Measured properties

composition & method & unit cell volume [Å³] \\
\hline
Eu5Pb3 (I4/mcm, Z = 4, diffraction) & experiment & 1080 \\
C14H10BrN3O3 (P1, 31 atoms per cell, 298 K, diffraction) & experiment & 349.5 \\
Ba2MnMoO6 (Fm-3m, 40 atoms per cell, 1.5 K, high-resolution neutron powder diffraction) & experiment & 543.9 \\
CdF2 (Fm-3m, Z = 4, 300 K) & experiment & 156.9 \\
ZnAl2Te4 (defect chalcopyrite, I-4, 14 atoms per cell, 298 K, structure assignment uncertain) & experiment & 420 \\
Al6C3N2 (R3m, hexagonal axes, 33 atoms per cell, diffraction) & experiment & 365.7 \\
CaLu2S4 (Pnma, 28 atoms per cell, diffraction) & experiment & 633.4 \\
Sr2TaInO6 (I4/m, 20 atoms per cell, diffraction) & experiment & 273.6 \\
Ba2IrO4 (K2NiF4-type layered perovskite, tetragonal, I4/mmm, Z = 2) & experiment & 216.5 \\
Th (α, Fm-3m, 4 atoms per cell, X-ray diffraction) & experiment & 131.4 \\
Rb6Ta4S25 (C2/c, 140 atoms per cell, 200 K, diffraction) & experiment & 3739 \\
AmS (NaCl type, Fm-3m, 8 atoms per cell, 298 K) & experiment & 174.9 \\
HgS (F-43m, 8 atoms per cell, 295 K) & experiment & 199.3 \\
VBiO4 (C2/c, 24 atoms per cell, 295 K, diffraction) & experiment & 309.2 \\
RbPaO3 (Pm-3m, Z = 1) & experiment & 83.34 \\
K2SnCl6 (Fm-3m, Z = 4, diffraction) & experiment & 994.9 \\